Calculated properties

Tl2HSeBr (#11), +1.2% biaxial strain in the (001) plane; DFT-PBEsol; calculated band gap: 1.40 eV
Ba6Cu2Al (#71); DFT (r2SCAN); shortest Cu–Cu bond length: 2.43 Å; dNN(Ba–Cu): 3.31 Å; dNN(Ba–Al): 3.55 Å
Zr3CS3 (#11); DFT (r2SCAN); elastic tensor component C46: -4.4 GPa
Ca2Al3Zr16N21 (#160); DFT (r2SCAN); volume per atom: 12.1 Å³ per atom
film of TaRu on β-Ga2O3(010); r2SCAN with HSE06 band edges (remark: this method failed its lab check); n-type barrier height: 0.13 eV; p-type barrier height: 4.06 eV
Fm-3m ScAs(100) on I-42d AgGaS2(110); r2SCAN+rVV10 (remark: this method failed a lab check: work of separation); work per unit area to separate the interface into two free surfaces: 0.97 J m⁻²
V2SiO5(001) surface (#70), outermost layer a half layer of V, subsurface 2 O, from the bulk band edges; r2SCAN+U; CBM depth below vacuum: 4.02 eV
Ag2Te2Se3 (P-1); r2SCAN+rVV10; main component Vzz of the EFG tensor at Ag: -9.04 ×10²¹ V/m²; Ag quadrupolar asymmetry parameter ηQ: 0.12; main component Vzz of the EFG tensor at Te: -88.3 ×10²¹ V/m²; Te quadrupolar asymmetry parameter ηQ: 0.11
tetragonal scheelite BiVO4, interstitial vanadium; hybrid DFT (HSE06); charge-state transition level (2+/0) referenced to the VBM: 2.25 eV; charge-state transition level (2+/0) under the CBM: 1.04 eV
Cs2SnHg2Te4 (#2), neutral vacant cesium site (Va_Cs), 36-atom cell; DFT (LDA); calculated energy gap between occupied and unoccupied states: 0.000 eV; calculated largest eigenvalue gap in the neighborhood of the Fermi level: 0.232 eV
orthorhombic FeS2, +1.2% uniaxial strain along [010]; DFT (r2SCAN); a-axis lattice constant: 4.424 Å; b: 5.466 Å; c lattice constant: 3.376 Å; crystal density: 4.880 g/cm3; mean NN distance: 2.223 Å; distance from iron to the closest atom in its first coordination shell: 2.249 Å; vs expt.: FeS2 (marcasite, Pnnm): a = 4.447, b = 5.429, c = 3.385 Å (single crystal, 160 K, Pnnm setting, single-crystal X-ray diffraction, on the paper's own axes); unstrained FeS2 (marcasite, Pnnm): density = 4.9 g/cm³ (specific gravity)
CH4N2S (#14); PET-MAD-S 1.6+D3(BJ) (machine-learned potential); volume per atom: 11.4 Å³ per atom; vs expt.: volume = 11.88 Å³/atom (diffraction)
MgBeMn2Te4 (#8); DFT-PBEsol; ΘD (elastic): 183.1 K
Sr2Fe2OS2F2 (#139), at 300 K; DFT (r2SCAN); median mean free path of heat-carrying phonons: 10 nm; median group velocity of heat-carrying phonons: 2.6 km s⁻¹; median phonon scattering time for heat-carrying modes: 3.8 ps
La9YSn2 (P4/mmm); DFT (r2SCAN); main component Vzz of the EFG tensor at Sn: 2.03 ×10²¹ V/m²; Sn quadrupolar asymmetry parameter ηQ: 0.00
MnRuRh4 (#123); DFT (r2SCAN); B0: 243 GPa
Cu3Ga4Se8 (#81); DFT (r2SCAN); occupation n_3d per Cu atom: 9.7; occupied Cu 3d band centre relative to EF: -1.81 eV; occupation n_4s per Ga atom: 1.1; occupied Ga 4s band centre relative to EF: -7.35 eV; occupation n_4p per Ga atom: 1.7; occupation n_4p per Se atom: 4.5
Ag2CdSiTeS3 (#8); DFT (r2SCAN); shear modulus: 16 GPa; tensile modulus: 44 GPa
Co2PtCu (#47); DFT (r2SCAN); DOS near EF (about ±0.2 eV): 0.728 states/eV per atom; Fermi-surface average of vF: 3.726 10⁵ m/s; spin polarization near EF: -59.84 %; largest local magnetic moment (spin contribution): 2.086 μB; μ_orb of the most magnetic element: 0.082 μB
FeCo4 (#87); r2SCAN + SOC; MCA constant: 0.27 MJ/m³; MAE: 0.019 meV per magnetic atom; μ₀H_a: 0.31 T; dimensionless magnetic hardness (κ): 0.27; upper bound on (BH)_max: 467 kJ/m³; spin-only magnetisation: 2.20 T; vs expt.: Fe0.2Co0.8 (alloy): saturation moment per atom = 1.95 μB
NiAl7 (#12); PET-OMat-S (machine-learned potential); Hill shear modulus: 30.70 GPa; E_VRH: 83.06 GPa; Poisson's ratio (Hill): 0.353; longitudinal wave velocity of the polycrystalline aggregate: 6.326 km s⁻¹; transverse elastic wave velocity in the polycrystal: 3.018 km s⁻¹; ΘD (elastic): 407.6 K
RbLiCdO2 (#156); DFT-PBEsol (remark: doubtful); average ε∞: 4.240; mean long-wavelength refractive index: 2.059
D03 Ta3W (Fm-3m); Eliashberg theory (on r2SCAN's linear response, with PBEsol's spin-orbit correction); Sommerfeld coefficient γ (r2SCAN, SOC-corrected where applicable): 15.63 mJ/(mol K²); Tc (anisotropic Eliashberg, r2SCAN, any SOC correction included): 3.1 K; electron-phonon coupling strength from r²SCAN with any correction for spin-orbit interaction: 0.64; Tc (iso. Eliashberg, r2SCAN, incl. any SOC correction): 3.0 K; r2SCAN pairing gap variation over the Fermi surface, with spin-orbit correction if any: 28 %; intrinsic London penetration depth from r²SCAN, with any correction for spin-orbit coupling: 31 nm
VNi6Rh2 (C2/m); DFT (r2SCAN); orbital-resolved DOS at EF for V 3d (eV⁻¹ per V atom): 0.88; orbital-resolved DOS at EF for Ni 3d (eV⁻¹ per Ni atom): 0.85; orbital-resolved DOS at EF for Rh 4d (eV⁻¹ per Rh atom): 0.72